First-principles data

orthorhombic Ta3B4 (Immm) by r²SCAN => thermal expansion coefficient along the a axis at 300 K 3.6 ×10⁻⁶ K⁻¹, linear thermal expansion coefficient αb at 300 K 6.9 ×10⁻⁶ K⁻¹, axial thermal expansivity αc at 300 K 5.2 ×10⁻⁶ K⁻¹
tetragonal iron(II) sulfide by r2SCAN+rVV10 => thermal expansion coefficient along the a axis at 300 K 10.6 ×10⁻⁶ K⁻¹, linear thermal expansion coefficient αb at 300 K 10.6 ×10⁻⁶ K⁻¹, axial thermal expansivity αc at 300 K 17.6 ×10⁻⁶ K⁻¹ [experiment: FeS (pyrrhotite): linear thermal expansion coefficient 31.5 10⁻⁶/K (in the basal plane, 298 K), linear thermal expansion coefficient 0.63 10⁻⁶/K (along c)]
rhombohedral BaNi4O8 (R-3m) by r2SCAN+U => thermal expansion coefficient along the a axis at 300 K 5.3 ×10⁻⁶ K⁻¹, linear thermal expansion coefficient αb at 300 K 5.3 ×10⁻⁶ K⁻¹, axial thermal expansivity αc at 300 K 7.3 ×10⁻⁶ K⁻¹
orthorhombic HfMoSi (Pnma) by r²SCAN => thermal expansion coefficient along the a axis at 300 K 6.3 ×10⁻⁶ K⁻¹, linear thermal expansion coefficient αb at 300 K 6.7 ×10⁻⁶ K⁻¹, axial thermal expansivity αc at 300 K 5.4 ×10⁻⁶ K⁻¹
tetragonal gallium monoxide (P41212) by r²SCAN => thermal expansion coefficient along the a axis at 300 K -0.8 ×10⁻⁶ K⁻¹, linear thermal expansion coefficient αb at 300 K -0.8 ×10⁻⁶ K⁻¹, axial thermal expansivity αc at 300 K 1.7 ×10⁻⁶ K⁻¹
hexagonal titanium diboride by r²SCAN => thermal expansion coefficient along the a axis at 300 K 3.8 ×10⁻⁶ K⁻¹, linear thermal expansion coefficient αb at 300 K 3.8 ×10⁻⁶ K⁻¹, axial thermal expansivity αc at 300 K 7.4 ×10⁻⁶ K⁻¹ [experiment: linear thermal expansion coefficient 6.6 10⁻⁶/K (hexagonal, in the basal plane, 298 to 1273 K), linear thermal expansion coefficient 8.6 10⁻⁶/K (hexagonal, along c, 298 to 1273 K)]
beta-MoB2 (R-3m) by r²SCAN => thermal expansion coefficient along the a axis at 300 K 4.1 ×10⁻⁶ K⁻¹, linear thermal expansion coefficient αb at 300 K 4.1 ×10⁻⁶ K⁻¹, axial thermal expansivity αc at 300 K 6.2 ×10⁻⁶ K⁻¹ [experiment: linear thermal expansion coefficient 5.8 10⁻⁶/K (in the basal plane, 300 K, high-temperature X-ray powder diffraction), linear thermal expansion coefficient 6.8 10⁻⁶/K (powder, along c, 300 K, high-temperature X-ray diffraction)]
Ta6Zn7 (R-3m) by r²SCAN => thermal expansion coefficient along the a axis at 300 K 7.7 ×10⁻⁶ K⁻¹, linear thermal expansion coefficient αb at 300 K 7.7 ×10⁻⁶ K⁻¹, axial thermal expansivity αc at 300 K 10.8 ×10⁻⁶ K⁻¹
rutile tin dioxide (P42/mnm) by r²SCAN => thermal expansion coefficient along the a axis at 300 K 3.2 ×10⁻⁶ K⁻¹, linear thermal expansion coefficient αb at 300 K 3.2 ×10⁻⁶ K⁻¹, axial thermal expansivity αc at 300 K 3.9 ×10⁻⁶ K⁻¹ [experiment: linear thermal expansion coefficient 4 10⁻⁶/K (in the basal plane, 295 K), linear thermal expansion coefficient 3.92 10⁻⁶/K (cassiterite, single crystal, along c, 313 K)]
Hf2S (P63/mmc) by r²SCAN => thermal expansion coefficient along the a axis at 300 K 5.4 ×10⁻⁶ K⁻¹, linear thermal expansion coefficient αb at 300 K 5.4 ×10⁻⁶ K⁻¹, axial thermal expansivity αc at 300 K 9.5 ×10⁻⁶ K⁻¹
tetragonal Ag2CuSbS4 (I-42m) by r²SCAN => thermal expansion coefficient along the a axis at 300 K 8.6 ×10⁻⁶ K⁻¹, linear thermal expansion coefficient αb at 300 K 8.6 ×10⁻⁶ K⁻¹, axial thermal expansivity αc at 300 K 7.0 ×10⁻⁶ K⁻¹
CaZn (Cmcm) by r²SCAN => thermal expansion coefficient along the a axis at 300 K 19.7 ×10⁻⁶ K⁻¹, linear thermal expansion coefficient αb at 300 K 43.0 ×10⁻⁶ K⁻¹, axial thermal expansivity αc at 300 K -1.4 ×10⁻⁶ K⁻¹